DFT results

When Co4MoZr (F-43m) is calculated with GGA-PBEsol, the calculated band-gap energy is 0.00 eV.

When Zn7Ge(SH)8Cl8 (P1) is calculated with r²SCAN, the calculated band-gap energy is 3.71 eV.

When Mn3Te2Se2 (C2/m) is calculated with HSE, the calculated band-gap energy is 0.00 eV.

We ran r²SCAN on Cu11Ir (C2/m) and found that its calculated band-gap energy is 0.00 eV.

When Cs3Cu2O4 (Cmcm) is calculated with HSE, the calculated band-gap energy is 2.19 eV.

We ran an optimally tuned hybrid with spin-orbit coupling on PbCd7Be8Te16 (P-4) and found that its calculated band-gap energy is 1.30 eV.

We ran r²SCAN on BSb3N (P321) and found that its calculated band-gap energy is 0.00 eV.

When NbScSr2O6 (P2_1/c) is calculated with HSE, the calculated band-gap energy is 4.58 eV.

When Hf2MnNi3 (R-3m) (spins up-up-down-down) is calculated with LDA, the calculated band-gap energy is 0.00 eV.

We ran HSE on NdPO4 (P6222) (remark: 4f levels left out) and found that its calculated band-gap energy is 7.02 eV.

When AuSb2P (Cm) is calculated with HSE, the calculated band-gap energy is 0.00 eV.

When Cu3PSe4 (P-43m) is calculated with HSE, the calculated band-gap energy is 0.00 eV. In the lab, Cu3PSe4 (Pmn21) shows a band gap of 1.35 eV (optical band gap).

We ran HSE on KAsS2 (P-3m1) and found that its calculated band-gap energy is 1.36 eV.

When Tl2YNpO6 (Fm-3m) is calculated with HSE, the calculated band-gap energy is 1.66 eV.

When PSF3 (Pmn2_1) (external pressure of 1 GPa) is calculated with HSE06+D3, the calculated band-gap energy is 6.06 eV.

When La3As2O7Cl (P4_2/mnm) is calculated with HSE, the calculated band-gap energy is 4.34 eV.